Task: estimate the PBEsol+DMFT result for Mn₂FeSn (No. 123).
Answer: calculated band gap Eg 0.00 eV

Task: estimate the r2SCAN result for La₂Ag₂Al (No. 12).
Answer: elastic stiffness C46 5.8 GPa

Q: What does r2SCAN+rVV10 give for BiSbTe (No. 62)?
A: The wavelength of the dip in R(λ) is 550 nm and the R at the reflectance dip is 55 %.

Task: estimate the r2SCAN result for LaNi₄Cu (No. 187).
Answer: V/N 14.2 Å3/atom

Task: estimate the PBEsol result for a neutral vacant Mo site (VMo) in MoMnCo₂ (No. 123) (32-atom supercell, referenced to the pure elements).
Answer: formation energy 3.00 eV

Q: What does r2SCAN give for Fe₃Co (No. 187)?
A: The maximum local magnetic moment is 2.84 μ_B, the magnetic polarization J is 2.49 T, the absolute spin polarisation at the Fermi level is 73 % and the energy of the lowest non-ferromagnetic order relative to the ferromagnetic state is 45.3 meV per magnetic atom.
In the lab, Fe3Co (phase not stated) shows a saturation magnetisation of 2.504 T (298 K).

Q: What does r2SCAN give for K₂Ti₄O₉ (No. 12) (at 300 kelvin)?
A: The grain-interior phonon thermal conductivity parallel to a at 100 nm grain size is 0.98 W/mK, the lattice contribution to the thermal conductivity along b within one grain of size 100 nm is 3.9 W/mK and the lattice thermal conductivity κL of an individual 100 nm crystallite along the c axis is 2.0 W/mK.

Q: What does r2SCAN+rVV10 give for HfTaMoSe₆ (No. 176)?
A: The maximum local magnetic moment is 1.23 μ_B, the magnetic polarization J is 0.00 T and the energy of the lowest non-ferromagnetic order relative to the ferromagnetic state is -57 meV per magnetic atom.

Task: estimate the r2SCAN+D4 result for Ti3B2C (Cmcm).
Answer: ρ 4.92 g/cm^3 and density of states at the Fermi level 0.419 per eV per atom

Task: estimate the HSE06+BSE result for alpha-TeO₂ ((001)-plane biaxial strain: +2%).
Answer: binding energy of the first direct exciton 0.495 eV, reflectance (589 nm) 18.44 % and optical constant n at 589 nm 2.505
In experiments on unstrained TeO2 (P41212), the refractive index is 2.35.

Q: What does BLYP give for ordered MgS₀.₂Se₀.₈ (No. 139) ((001)-plane biaxial strain: -0.75%)?
A: The calculated band gap Eg is 1.96 eV.

Q: What does r2SCAN+rVV10 give for MnSbS₂Br (No. 12)?
A: The avg. Bader charge (Mn) is 1.30 e, the avg. Bader charge (Sb) is 1.30 e, the avg. Bader charge (S) is -0.97 e and the avg. Bader charge (Br) is -0.66 e.

Task: estimate the r2SCAN result for Ba₃SrSi₈O₈N₈ (No. 1).
Answer: position of the strongest infrared absorption band 924 1/cm, intensity of the strongest infrared line 3441 km/mol, summed IR intensity ΣI_IR 26015 km/mol and maximum polar LO phonon wavenumber 1088 1/cm

Task: estimate the r2SCAN result for AgBiSeF2 (Cmcm).
Answer: effective electron mass in the a direction 0.32 m0, me*[001] 0.62 m0 and me* along b 0.71 m0

Task: estimate the r2SCAN result for In₄Ga₃P₃As₄ (No. 8).
Answer: lattice parameter a 7.141 angstrom, lattice parameter b 4.123 angstrom and c-axis length 23.77 angstrom

Q: What does DD-r2SCANH give for Ca2MgSi2O7 (P-421m)?
A: The calculated band gap Eg is 8.13 eV.
When it is measured, the optical gap is 7.0 eV (roughly, between 10 K and room temperature, from the excitation spectra of Eu²⁺).

Task: estimate the r2SCAN result for Gd₃SbO₇ (No. 63).
Answer: bulk elastic modulus 165 GPa

Q: What does HSE06 give for BaSrInAsO₆ (No. 216)?
A: The V/N is 12.7 Å3/atom.

Q: What does PET-OMat-S (machine-learned potential) give for Rb3AuI2 (I4/mmm)?
A: The lowest optical phonon frequency at Γ (imaginary shown as negative) is 18.10 1/cm.

Task: estimate the r2SCAN result for Mg₃Pt₄Ga (No. 139).
Answer: V/N 15.2 Å3/atom

Task: estimate the HSE06 result for CaBiCoO5 (P21/c).
Answer: optical dielectric constant 4.22, optical refractive index 2.05, linear birefringence 0.425, sub-gap reflectivity R 0.119 and electronic polarizability volume 15.0 Å³ per formula unit

Q: What does SevenNet-0 (machine-learned potential) give for RuNiCu (No. 107)?
A: The E_form is 0.13 eV/atom.

Task: estimate the r2SCAN shifted to the HSE06 gap result for cubic Rb₂KInF₆.
Answer: direct-transition absorption onset at α = 10 × 10⁴ cm⁻¹ 8.48 eV, optical absorption coefficient for vertical transitions at a wavelength of 589 nm 0.00 per μm and ideal PCE at 0.5 μm absorber thickness (direct transitions only) 0.0 %

Task: estimate the r2SCAN result for BaAg₂Ga₂ (No. 129).
Answer: CIE L* 86, colour parameter a* -4, CIELAB yellow-blue coordinate b* 5 and C*ab 6